Simulation summary

Crystal; Space group; System; Method; Remark; Result; experiment
cubic Ar (110)/half-Heusler YPtSb (110); -; -; r2SCAN+rVV10; -; "work of separation 0.139 J/m²; shortest distance across 3.09 Å; interface dipole -0.644 eV"; -
Li2PtH6; Fm-3m; H vacancy, in equilibrium with the phases into which the crystal would decompose; r2SCAN with HSE06 band edges; -; "formation energy with Fermi level at valence band top (charge +1) -1.46 eV; formation energy with Fermi level at valence band top (charge 0) 1.02 eV; formation energy with Fermi level at valence band top (charge -1) 4.08 eV"; -
Hf2S; P6_3/mmc; -; Eliashberg theory (on r2SCAN's linear response, with PBEsol's spin-orbit correction); -; "Sommerfeld coefficient γ in r2SCAN, with any correction for spin-orbit coupling 3.97 mJ/(mol K²); superconducting temperature by anisotropic Eliashberg theory in r2SCAN, with any correction for spin-orbit coupling 0.0 K; electron-phonon coupling λ in r2SCAN, with any correction for spin-orbit coupling 0.31; superconducting temperature by isotropic Eliashberg theory in r2SCAN, with any correction for spin-orbit coupling 0.0 K; product of λ and the phonons' mean square energy 115 meV²; logarithmic mean energy of the phonons that couple in r2SCAN, with any correction for spin-orbit coupling 14.9 meV"; -
Mg6PdCu2; Immm; -; DFT-r2SCAN; -; "unscreened plasma energy of free electrons 5.22 eV; least unscreened plasma energy over polarisations 4.90 eV; lowest plasmon 10.83 eV; plasmonic quality −ε1/ε2 at 633 nm 1.7; sunlight absorbed by an opaque piece 19 %; daylight through a 10 nm film 28 %"; -
gray tin (Sn); -; -; PET-OMat-S (machine-learned potential); without LO-TO splitting; top optical phonon 177 cm⁻¹; Sn (alpha (diamond cubic), Fd-3m): highest zone-centre phonon = 196.7 cm⁻¹ (film, 300 K, Raman mapping)
ScSnF7; P2_1; -; DFT-r2SCAN; -; "elastic constant (C44) 39.4 GPa; elastic constant (C55) 23.6 GPa; elastic constant (C66) 92.1 GPa; elastic constant (C15) 0.8 GPa; elastic constant (C25) -4.6 GPa; elastic constant (C35) -10.4 GPa"; -
Ba2CeO4; I4/mmm; -; DFT-r2SCAN; -; "nearest neighbours (Ce–O) 2.22 Å; nearest neighbours (Ba–O) 2.51 Å"; -
BaGaBi2; C2/c; -; r2SCAN+rVV10; -; "shear modulus 16.2 GPa; Young's modulus 41.8 GPa; Poisson ratio 0.29; density 7.97 g/cm³; hydrostatic bulk modulus 33.0 GPa; universal anisotropy index 0.66"; -